Simulation summary

- Hf4N3 [Fmmm]: revTPSS calculated bandgap 0.00 eV
- sodium metagermanate [Cmc21]: DFT-LDA calculated bandgap 3.11 eV
- HAsTe3 [R-3]: HSE calculated bandgap 0.00 eV
- BiSbI4Cl2 [Cm]: HSE calculated bandgap 2.38 eV
- MgCuGe [F-43m]: r²SCAN calculated bandgap 0.00 eV
- BaCdSiSe4 [Ama2]: r2SCAN+rVV10 calculated bandgap 2.53 eV
- lithium calcium orthosilicate [I-42m]: DD-r2SCANH calculated bandgap 9.27 eV
- rock-salt BaTe [Fm-3m], +1.5% uniaxial strain along [110], other dimensions held: GGA-PBEsol calculated bandgap 1.44 eV
- matlockite (PbFCl): DFT-LDA calculated bandgap 3.22 eV; vs experimental value: band gap = 5.2 eV (single crystal, reflection spectroscopy)
- KSnI3 [P4/mbm]: HSE calculated bandgap 0.83 eV
- LaPdAl3 [I4mm]: r²SCAN calculated bandgap 0.00 eV
- L12 trititanium aluminide: GGA-PBEsol calculated bandgap 0.00 eV; vs experimental value: Ti3Al (P63/mmc): band gap = 0 eV (metallic, no gap)
- TiSi3C4 [P-4m2]: HSEsol calculated bandgap 1.86 eV
- rutile SnO2 [P42/mnm]: HSE06@PBE calculated bandgap 2.34 eV; vs experimental value: band gap = 3.6 eV (300 K, optical)
- NbWCl6 [C2]: r2SCAN+U+rVV10 calculated bandgap 0.67 eV
- lithium tetrafluoroberyllate [I-42m]: HSEsol calculated bandgap 10.24 eV